Calculations on C1 Ge1 Si2 (space group No. 186) with r2SCAN yield a lattice parameter a of 3.459 Å, a c-axis lattice parameter of 11.76 Å, a calculated density of 3.838 g/cm³ and a mean nearest-neighbour (NN) spacing of 2.041 Å.
With r2SCAN, we obtain for Li2O (space group P42/mnm) a lattice parameter a of 4.278 Å, a c-axis lattice parameter of 3.060 Å, a calculated density of 1.772 g/cm³, a mean nearest-neighbour (NN) spacing of 1.888 Å, a minimum distance from O to its nearest neighbors of 1.888 Å and a largest O–ligand distance in the first coordination shell of 1.906 Å. In experiments on Li2O (Fm-3m), the density is 2.013 g/cm³ (given as specific gravity).
Calculations on Cu1 K1 O1 (space group No. 139) with HSE06 yield a lattice parameter a of 9.357 Å, a c-axis lattice parameter of 5.507 Å, a calculated density of 3.268 g/cm³ and a mean nearest-neighbour (NN) spacing of 2.129 Å. Measurements on Cu1 K1 O1 (I4/mmm) find a = 9.35, c = 5.44 Å (diffraction). Measurements on Cu1 K1 O1 (KAgO type, I-4m2) find a density of 3.27 g/cm³ (directly measured density).
Calculations on Nb1 Ni2 Si2 (space group No. 69) with PBEsol yield a lattice parameter a of 5.052 Å, a b of 5.055 Å, a c-axis lattice parameter of 9.917 Å, a calculated density of 6.989 g/cm³, a mean nearest-neighbour (NN) spacing of 2.337 Å and a Ni–neighbour distance averaged over the 4 closest atoms of 2.228 Å.
Calculations on Ag1 V1 Zr1 (space group No. 129) (at 2.5 GPa) with r2SCAN yield a lattice parameter a of 3.069 Å, a c-axis lattice parameter of 11.12 Å, a calculated density of 7.927 g/cm³ and a mean nearest-neighbour (NN) spacing of 2.740 Å.
With r2SCAN, we obtain for In1 Mg3 Pd2 (space group No. 123) a lattice parameter a of 3.102 Å, a c-axis lattice parameter of 11.19 Å, a calculated density of 6.177 g/cm³, a mean nearest-neighbour (NN) spacing of 2.788 Å and a minimum nearest-neighbour distance of 2.720 Å.
Calculations on W2Si3Ge (space group Amm2) (-2.4% uniaxial strain along [100]) with r2SCAN yield a lattice parameter a of 4.475 Å, a b of 4.597 Å, a c-axis lattice parameter of 7.931 Å, a calculated density of 10.68 g/cm³, a mean nearest-neighbour (NN) spacing of 2.587 Å and a minimum distance from Ge to its nearest neighbors of 2.616 Å.
Calculations on CaIr2In7 (space group I4/mmm) with r2SCAN yield a lattice parameter a of 4.588 Å, a c-axis lattice parameter of 21.64 Å, a calculated density of 8.955 g/cm³, a mean nearest-neighbour (NN) spacing of 2.838 Å and a minimum nearest-neighbour distance of 2.709 Å.
With PBEsol, we obtain for La2 O6 Pb1 Sn1 (space group No. 148) a lattice parameter a of 6.153 Å, a c-axis lattice parameter of 14.53 Å, a calculated density of 7.316 g/cm³ and a mean nearest-neighbour (NN) spacing of 2.180 Å.
Calculations on B2 Ca1 O6 Si1 (space group No. 148) with HSE06 yield a lattice parameter a of 4.610 Å, a c-axis lattice parameter of 15.39 Å, a calculated density of 3.268 g/cm³ and a mean nearest-neighbour (NN) spacing of 1.514 Å.
With r2SCAN+U, we obtain for NiSO4 (space group Cmcm) a lattice parameter a of 5.170 Å, a b of 7.864 Å and a c-axis lattice parameter of 6.323 Å. Experiment gives it a = 5.155, b = 7.842, c = 6.338 Å (diffraction, on the paper's own axes).
With r2SCAN, we obtain for Hf2 Mg2 Pt3 (space group No. 160) a lattice parameter a of 4.516 Å and a c-axis lattice parameter of 21.98 Å.
Calculations on palladium on the antimony site (site 2 of 2) in trigonal GST147 (substituted fraction x = 1/16) with r2SCAN+rVV10 yield a lattice parameter a of 4.241 Å, a c-axis lattice parameter of 23.87 Å, an average distance from the impurity site to the 6 nearest atoms of 2.841 Å and a relative change in mean atomic volume of -2.295 %.
With r2SCAN, we obtain for Cd substituting for Zn in W2Ir3Zn (space group P4/mmm) (1 in 4) a lattice parameter a of 2.801 Å, a c-axis lattice parameter of 11.28 Å, an average distance from the impurity site to the 12 nearest atoms of 2.769 Å and a relative change in mean atomic volume of 1.892 %.
With PBEsol, we obtain for Hf1 Mn2 Ta1 (space group No. 123) a lattice parameter a of 3.062 Å, a c-axis lattice parameter of 6.155 Å, a calculated density of 13.50 g/cm³ and a mean nearest-neighbour (NN) spacing of 2.639 Å.
With rVV10, we obtain for dibismuth trimolybdenum dodecaoxide (space group No. 14) (remark: it relaxed far from the starting structure) a lattice parameter a of 7.592 Å, a b of 11.816 Å, a c-axis lattice parameter of 11.917 Å and a β of 109.28 °.